{"compound": "half-Heusler RuNbSb", "space_group": "F-43m", "system": "mobile electrons", "method": "r²SCAN with spin–orbit coupling", "remark": "The undoped crystal's own electrons and holes change the coefficient by 10 μV/K or more up to 10¹⁸ per cm³ at 600 K and up to 10¹⁹ at 900 K, and the second set's often at heavier doping and lower temperature too. Those values hang on the gap, and on giving electrons and holes the same relaxation time. HSE06 gives these bands a gap of 1.00 eV", "Seebeck coefficient at 300 K (doping 1e+18 per cm³) [μV/K]": -441, "Seebeck coefficient at 300 K (doping 1e+19 per cm³) [μV/K]": -248, "Seebeck coefficient at 300 K (doping 1e+20 per cm³) [μV/K]": -91, "Seebeck coefficient at 300 K (doping 1e+21 per cm³) [μV/K]": -31}
{"compound": "Ga5Co4Mn", "space_group": "P4/mmm", "system": "(110) slab, film 5.9 angstroms in thickness", "method": "DFT (PBEsol)", "mean distance to the nearest neighbour [Å]": 2.431, "distance between the film's outermost nuclei [Å]": 4.358, "shortest distance between two atoms [Å]": 2.380}
{"compound": "TmDy2Rb3S6", "space_group": "C2/m", "method": "r²SCAN+rVV10", "remark": "4f levels left out", "energy above hull [meV/atom]": 0.0, "density [g/cm³]": 4.91}
{"compound": "Ga6CrAm2", "space_group": "Fm-3m", "method": "r2SCAN meta-GGA", "sizes of spin moments (with spin-orbit coupling, Am) [μB]": 6.15, "sizes of spin moments (with spin-orbit coupling, Cr) [μB]": 3.18, "net spin moment (with spin-orbit coupling) [μB per formula unit]": 9.69}
{"compound": "Ir(001) on TiN(001) (rock salt structure)", "method": "r²SCAN+rVV10", "work of separation [J/m²]": 3.49, "work of adhesion (at most twice the metal's surface energy) [J/m²]": 3.49, "contact angle [degrees]": 91, "spacing [Å]": 2.12}
{"compound": "MnZnMg30O32", "space_group": "P4/mmm", "method": "HSE06 hybrid DFT", "theoretical band gap [eV]": 4.20}
{"compound": "Sr3ZnPtO6", "space_group": "R-3c", "system": "holes", "method": "r²SCAN with spin–orbit coupling", "Seebeck coefficient at 900 K (doping 1e+18 per cm³) [μV/K]": 785, "Seebeck coefficient at 900 K (doping 1e+19 per cm³) [μV/K]": 586, "Seebeck coefficient at 900 K (doping 1e+20 per cm³) [μV/K]": 388, "Seebeck coefficient at 900 K (doping 1e+21 per cm³) [μV/K]": 184}
{"compound": "Pb2Te3", "space_group": "C2/c", "method": "strained cells' stresses (r²SCAN+rVV10)", "longitudinal modulus, as AMSET was given it [GPa]": 49}
{"compound": "Y2Ba3S6", "space_group": "I4/mmm", "method": "r2SCAN meta-GGA", "mean electronic relative permittivity": 4.764, "long-wavelength refractive index (mean over directions)": 2.183}
{"compound": "cubic KMgF3(110)/cubic Y2Ti2O7(110) junction", "method": "r²SCAN+rVV10", "work of separation [J/m²]": 0.868, "shortest distance across [Å]": 2.01, "interface dipole [eV]": 0.663}
{"compound": "SnRu6Zr5", "space_group": "Immm", "method": "r2SCAN meta-GGA", "theoretical band gap with spin-orbit coupling [eV]": 0.00}
{"compound": "AlNi3O6", "space_group": "R3", "method": "r2SCAN meta-GGA", "formation energy [eV per atom]": -1.59}
{"compound": "Ba3As2P4O16", "space_group": "C2/c", "system": "K on the Ba site, 8f site at (0.21, 0.07, 0.77), most favorable growth conditions for the defect", "method": "r²SCAN with HSE06 band edges", "remark": "further charges may be stable", "formation energy with Fermi level at valence band top (charge 0) [eV]": 1.09, "formation energy with Fermi level at valence band top (charge -1) [eV]": 2.67}
{"compound": "amorphous Fe42Co31Mo15Ta12", "method": "r2SCAN meta-GGA", "remark": "a learned potential made the glass; some cells are partly ordered", "harmonic heat capacity (500 K) [J/(g K)]": 0.310, "harmonic heat capacity (600 K) [J/(g K)]": 0.313}
{"compound": "β-sodium tetrahydridoborate", "space_group": "P42/nmc", "method": "vdW-DF2", "lattice constant a [Å]": 4.361, "lattice constant c [Å]": 5.853, "measured": "a = 4.332, c = 5.869 Å (10 K, neutron powder diffraction)"}
{"compound": "AgZnFeF6", "space_group": "P-31c", "method": "r²SCAN+U", "mean Bader basin volume (Ag) [Å³]": 20.1, "mean Bader basin volume (Zn) [Å³]": 8.7, "mean Bader basin volume (Fe) [Å³]": 7.3, "mean Bader basin volume (F) [Å³]": 14.5}